First-principles data

## RaP2O6 (P-31m)
PET-MAD-S 1.6 (machine-learned potential) results
cell volume per atom: 12.3 Å³/atom

## Co(0001) in contact with Ti-ended CaTiO3(010) (orthorhombic perovskite type)
r2SCAN+rVV10 with HSE06 band edges results
electron Schottky barrier: 0.48 eV

## ScCoIr2B2 (Cccm)
PET-OMat-S (machine-learned potential) results
remark: doubtful: the cell and its end members may not have kept one structure
ScIr3B2–ScCo3B2 mixing energy (P6/mmm endmembers as reference): -0.079 meV/atom

## wurtzite GaN (P63mc), +3% biaxial strain in the (10-10) plane
GFN1-xTB (tight binding) results
remark: without LO-TO splitting
ω_max(Γ): 424 cm^-1
expt.: unstrained GaN (P63mc): highest zone-centre phonon 692 cm⁻¹ (300 K, inelastic x-ray scattering)

## Na3TaF8 (C2/c), biaxial ε_∥ = -2%, (100) plane
DFT-PBEsol results
remark: doubtful
electron band mass: 7.26 m_e

## a-ZrO2, N_{O}, mean of the individual site values
DFT-HSE06 results
remark: this method failed its lab check; a learned potential made the glass
effective correlation energy U_eff at q = 0: -0.70 eV

## Mg30SnSe32 (Pm-3m)
r2SCAN+rVV10 results
modulus of rigidity (G): 44 GPa
elastic modulus: 108 GPa

## trigonal PtSe2(0001)/tetragonal BaO2(001) stack
r2SCAN+rVV10 results
shortest interatomic distance across the interface: 2.97 angstrom
interfacial dipole shift: 0.405 eV

## PdAl (R-3)
DFT-r2SCAN results
15 component of the elastic stiffness tensor in Voigt notation: -5.9 GPa

## Pt2AuAl2 (P4/mbm)
DFT-r2SCAN results
remark: elastically unstable
11 component of the elastic stiffness tensor in Voigt notation: 207 GPa
12 component of the elastic stiffness tensor in Voigt notation: 242 GPa
13 component of the elastic stiffness tensor in Voigt notation: 104 GPa
33 component of the elastic stiffness tensor in Voigt notation: 378 GPa
44 component of the elastic stiffness tensor in Voigt notation: 57.5 GPa
66 component of the elastic stiffness tensor in Voigt notation: 63.0 GPa

## tetragonal Hf3Si2(110)/orthorhombic Sr2Nb2O7(010) stack
r2SCAN+rVV10 results
shortest interatomic distance across the interface: 1.97 angstrom
interfacial dipole shift: 0.55 eV

## K2TlRuBr6 (P-1)
r2SCAN+rVV10 shifted to the HSE06 gap results
calculated onset energy in excess of the band gap E_g: 0.18 eV
photon energy at which the direct absorption coefficient reaches 10 μm⁻¹: 2.87 eV
α_direct at λ = 589 nm: 6.8 per μm
η_max of an ideal 0.5 μm thick solar cell (direct transitions only): 16.0 %

## bct In(001)/hexagonal NbB2(11-20) stack, lattice match 3
r2SCAN+rVV10 results
ideal work of separation: 2.00 J m-2
shortest interatomic distance across the interface: 2.39 angstrom
contact potential across the interface: -0.779 eV

## ordered Sr2Au3Al0.5Ga0.5 (Fmm2)
HISS results
calculated bandgap: 0.00 eV

## PbFCl-type ZrOS
HSE06+SOC results
number density of carriers of each sign without doping at 900 K: 2e+15 per cm³

## Mn2Co5SiB2 (P4/mbm)
DFT-r2SCAN results
E_form: -0.35 eV/atom

## Ag2GeTe2S (Cmc21)
r2SCAN+SOC results
E_form: -0.13 eV/atom

## Sr2BiAlO6 (P21/c)
DFT-r2SCAN results
electric field gradient V_zz at Sr: -3.93 ×10²¹ V/m²
electric field gradient asymmetry η at the strontium nucleus: 0.58
magnitude of the Sr quadrupole coupling constant: 29.0 MHz
position of the highest-frequency peak in the strontium NQR spectrum: 4.70 MHz
electric field gradient V_zz at Bi: 1.52 ×10²¹ V/m²
electric field gradient asymmetry η at the bismuth nucleus: 0.18

## Pt3Au (Cmmm)
PET-OMAD-S (machine-learned potential) results
E_form: 0.04 eV/atom

## Bi2O3 (P-421c)
DFT-HSE06 results
calculated minimum direct band gap: 2.86 eV
mass density: 8.73 g/cm³
energy above the convex hull of competing phases: 12 meV/atom
expt.: band gap 2.58 eV (β, tetragonal), density 9.17 g/cm³ (β, metastable phase)

## CaCdYZn (P4mm)
DFT-r2SCAN results
mass density: 5.062 g/cm³
nearest-neighbor distance averaged over all atoms: 3.138 angstrom
a-axis lattice constant: 3.687 angstrom
lattice constant c: 7.402 angstrom
Cd-site bond length averaged over the 14 nearest neighbours: 3.442 angstrom

## Sr2CaPBi (P4/mmm)
DFT-r2SCAN results
E_form: -1.11 eV/atom

## ZrTi3Zn (Cmcm)
DFT-r2SCAN results
minimum Ti–Zn interatomic distance: 2.59 angstrom
NN Ti–Ti separation: 2.65 angstrom
minimum Zr–Zn interatomic distance: 2.68 angstrom

## MgSeO4 (I-4)
DFT-r2SCAN results
m_e* in the ab plane: 0.69 m_e
effective mass of electrons along the crystallographic c axis: 0.65 m_e